{"formula": "rhombohedral MoB₂", "case": "Pd_Mo, Pd doping level: 7.14%", "xc": "r2SCAN meta-GGA", "density of electronic states g(E) within roughly 0.4 eV on either side of the Fermi level [states/eV per atom]": 0.250}
{"formula": "C₁₂H₁₂S₄", "sg": "P2₁/c, No. 14", "case": "at 1 gigapascals", "xc": "r²SCAN+D3(BJ)", "mean atomic volume [Å3/atom]": 9.4, "experimental value": "C12H12S4 (P21/c) at ambient pressure: volume = 10.66 Å³/atom (296 K, diffraction)"}
{"formula": "C₁₀H₆Br₆HgN₂", "sg": "C2/m, No. 12", "xc": "r²SCAN+rVV10", "elastic tensor component C46 [GPa]": 0.5}
{"formula": "In₂Pt₂Ba", "sg": "C2/c, No. 15", "xc": "r2SCAN meta-GGA", "theoretical band gap [eV]": 0.00}
{"formula": "Ga₂CoGd", "sg": "Cmmm, No. 65", "xc": "r2SCAN meta-GGA", "elastic tensor component C11 [GPa]": 179, "elastic tensor component C12 [GPa]": 53.1, "elastic tensor component C13 [GPa]": 54.0, "elastic tensor component C22 [GPa]": 190, "elastic tensor component C23 [GPa]": 78.1, "elastic tensor component C33 [GPa]": 120}
{"formula": "Ga₂NiBa", "sg": "Cmcm, No. 63", "xc": "HSE06 hybrid DFT", "remark": "doubtful: it includes the strain energy of another functional's geometry", "formation enthalpy [eV/atom]": -0.46}
{"formula": "Cs₃NaPt₂(CN)₈·3H₂O", "sg": "C2/c, No. 15", "xc": "r²SCAN+rVV10 shifted to the HSE06 gap", "real part of the refractive index for E ∥ b at 589 nm": 1.78, "principal refractive index at 589 nm (axis nearly normal to the ab plane)": 1.82, "n (λ = 589 nm, E at 9° to a)": 1.85}
{"formula": "P6422 TaSi2(10-10) on F-43m AlP(110)", "xc": "r²SCAN+rVV10", "minimum atom–atom distance between film and substrate [angstrom]": 2.37, "interface dipole [eV]": -1.06}
{"formula": "SnPt₂Si", "sg": "Pmmn, No. 59", "case": "119Sn Mössbauer spectrum", "xc": "r2SCAN meta-GGA", "Sn Mössbauer shift δ (w.r.t. CaSnO₃ or SnO₂) [mm/s]": 1.91, "quadrupolar splitting for Sn [mm/s]": -0.51, "principal EFG component Vzz at the Sn site [×10²¹ V/m²]": 5.62, "ηQ(Sn)": 0.75}
{"formula": "ZrPr₂Se₅", "sg": "Pnma, No. 62", "xc": "r2SCAN meta-GGA", "hole eff. mass (c direction) [m₀]": 0.36, "hole effective mass along the b axis [m₀]": 0.59, "mh* (∥ a) [m₀]": 0.91}
{"formula": "As2Te2S", "sg": "C2/m", "case": "(401) surface", "xc": "r²SCAN+rVV10", "γ_surf [J m⁻²]": 0.21}
{"formula": "Fm-3m K2PdCl6(111) on Pnnm InS(101)", "xc": "r²SCAN+rVV10", "ideal work of separation (W_sep) [J m⁻²]": 0.375, "minimum atom–atom distance between film and substrate [angstrom]": 2.70, "interface dipole [eV]": 0.302}
{"formula": "NaBa3BiO6", "sg": "R-3c", "xc": "r2SCAN meta-GGA", "principal EFG component Vzz at the Na site [×10²¹ V/m²]": -1.06, "ηQ(Na)": 0.00, "magnitude of e²qQ/h at the Na site [MHz]": 2.65, "max. NQR freq. (Na) [MHz]": 1.33, "principal EFG component Vzz at the Ba site [×10²¹ V/m²]": -9.80, "ηQ(Ba)": 0.58}
{"formula": "CdMgSe₂", "sg": "I4̄2d, No. 122", "xc": "r²SCAN+rVV10", "elastic tensor component C11 [GPa]": 63.4, "elastic tensor component C12 [GPa]": 46.3, "elastic tensor component C13 [GPa]": 46.3, "elastic tensor component C33 [GPa]": 64.3, "elastic tensor component C44 [GPa]": 23.3, "elastic tensor component C66 [GPa]": 23.4}
{"formula": "Ag₄Se₂F", "sg": "Cmcm, No. 63", "xc": "r2SCAN meta-GGA", "worst-axis ρ0λ [×10⁻¹⁶ Ω m²]": 568}
{"formula": "C18H28FeN14O2Se2", "sg": "P-1", "xc": "r²SCAN+rVV10", "principal EFG component Vzz at the Se site [×10²¹ V/m²]": 57.2, "ηQ(Se)": 0.01}
{"formula": "SiO₂(100) [I4̄2d]/InP(110) interface", "xc": "r²SCAN+rVV10", "minimum atom–atom distance between film and substrate [angstrom]": 1.68}
{"formula": "Sn₃Zn₆Sc₂", "sg": "P6̄2m, No. 189", "xc": "r2SCAN meta-GGA", "remark": "metallic, and in good metals electrons carry most of the heat", "bulk modulus divided by modulus of rigidity": 2.80, "vl [km/s]": 4.12, "transverse speed of sound [km/s]": 2.03, "average sound velocity [km/s]": 2.27, "characteristic Debye temperature Θ [K]": 252, "minimum lattice contribution to the thermal conductivity [W/mK]": 0.63}
{"formula": "SnYSrSb₃", "sg": "P3̄m1, No. 164", "xc": "r²SCAN+rVV10", "formation enthalpy [eV/atom]": -0.86}
{"formula": "monoclinic Cu₂SiS₃", "sg": "Cc, No. 9", "case": "Hᵢ", "xc": "r²SCAN with HSE06 band edges", "(-1/+1) transition level above the valence band [eV]": 0.94, "(-1/+1) transition level below the conduction band [eV]": 1.51}
{"formula": "V2(PO4)3", "sg": "P-1", "xc": "r²SCAN+U", "distance to the convex hull [meV per atom]": 25, "crystallographic density Dx [g/cm3]": 2.99}
{"formula": "Na2NdDyS4", "sg": "P2/m", "xc": "r2SCAN meta-GGA", "electron effective mass [m₀]": 0.58}
{"formula": "UO₂", "sg": "Fm3̄m, No. 225", "xc": "r²SCAN+U", "shear modulus G [GPa]": 86.7, "Young's modulus E [GPa]": 228, "Poisson's ratio": 0.31, "crystallographic density Dx [g/cm3]": 10.9, "bulk modulus B [GPa]": 204, "AU": 0.60, "experimental value": "shear modulus = 87 GPa (cubic, 293 K, polycrystal average from single-crystal data), Young's modulus = 200 GPa, Poisson's ratio = 0.302 (ceramic, density 10.37 g/cm3), density = 10.95 g/cm³ (uraninite, synthetic), bulk modulus = 204 GPa (fluorite, ceramic, 300 K, corrected to full density, sound speeds)"}
{"formula": "NiCuO₂", "sg": "C2/m, No. 12", "case": "(112̄) slab, O termination above CuNi, from the bulk band edges", "xc": "r²SCAN+U", "E_vac − E_VBM [eV]": 4.97}